Calculated properties

1. C5FeO5 (space group No. 15), at 1 GPa: HSE06+D3 V/N 14.6 Å³/atom [measured: C5FeO5 (C2/c) at ambient pressure: volume 16.01 Å³/atom (diffraction)]
2. LaGd2In3 (space group No. 123): PBEsol V/N 26.7 Å³/atom
3. CdAu2SnS4 (space group No. 12): r2SCAN V/N 23.9 Å³/atom
4. dinickel phosphide (space group No. 189): revPBE V/N 11.4 Å³/atom [measured: volume 11.17 Å³/atom (diffraction)]
5. Be2SnPbPAs3 (space group No. 1): PBEsol V/N 21.8 Å³/atom
6. EuWF6 (space group No. 12): r²SCAN+U V/N 20.2 Å³/atom
7. CsCuSe (space group No. 63): MS-PBEl V/N 43.9 Å³/atom
8. thorium oxide telluride (space group No. 129): optB86b-vdW V/N 21.6 Å³/atom [measured: volume 21.47 Å³/atom (diffraction)]
9. awaruite (FeNi3): r2SCAN V/N 10.8 Å³/atom [measured: volume 11.14 Å³/atom (diffraction)]
10. LuZn3As3 (space group No. 194): r2SCAN V/N 20.9 Å³/atom
11. Y3Pd2In (space group P4/mmm): r2SCAN V/N 23.2 Å³/atom
12. C4H4Cl4O3 (space group No. 14): r²SCAN+rVV10 V/N 13.6 Å³/atom [measured: volume 14.61 Å³/atom (293 K, diffraction)]
13. SrCe2Se2F4 (space group No. 139): r2SCAN V/N 18.8 Å³/atom
14. Ti3MnPd2Al3 (space group P-62m): r2SCAN V/N 15.0 Å³/atom
15. WAl4 (space group Cm): PBE+D3 V/N 15.6 Å³/atom
16. IrAlS (space group No. 31): PBEsol V/N 16.0 Å³/atom
17. Na2RhO3 (space group No. 12): r2SCAN V/N 11.1 Å³/atom
18. VCrO2 (space group No. 166): r2SCAN (remark: not the ground state; doubtful: it relaxed to a cell whose proportions differ from the given one's by over 8%) V/N 11.9 Å³/atom
19. CuTi4Al5 (space group No. 123): PBEsol V/N 15.2 Å³/atom
20. Y2WO4(TeO3)2 (space group No. 15): r2SCAN V/N 13.3 Å³/atom
21. NaLi5Zn3Se3S3 (space group No. 157): r2SCAN V/N 18.6 Å³/atom
22. Tb2Co(SO4)2(TeO3)2 (space group No. 2): r²SCAN+U V/N 13.7 Å³/atom
23. K3CrS3 (space group No. 12): r²SCAN+rVV10 V/N 27.7 Å³/atom
24. BaAgAl (space group P4/nmm): r2SCAN V/N 29.8 Å³/atom
25. La6CoPt2Br3 (space group No. 12): r²SCAN+rVV10 V/N 29.5 Å³/atom
26. TlGdMo2O8 (space group No. 164): r2SCAN V/N 19.8 Å³/atom
27. SrMgZn2Al2 (space group P-3m1): r2SCAN V/N 21.3 Å³/atom
28. H14SiC4N2F6 (space group No. 2): r²SCAN+rVV10 V/N 7.9 Å³/atom [measured: volume 8.58 Å³/atom (296 K, diffraction)]
29. ordered NaGaSTe0.5Se0.5 (space group No. 6): PBEsol V/N 26.7 Å³/atom
30. CeAu2Ga2 (space group No. 139): PET-OMat-S (machine-learned potential) V/N 21.2 Å³/atom
31. Sc2RhGa2 (space group No. 127): r2SCAN V/N 17.6 Å³/atom
32. KCdCrBr6 (space group No. 149): r2SCAN V/N 32.7 Å³/atom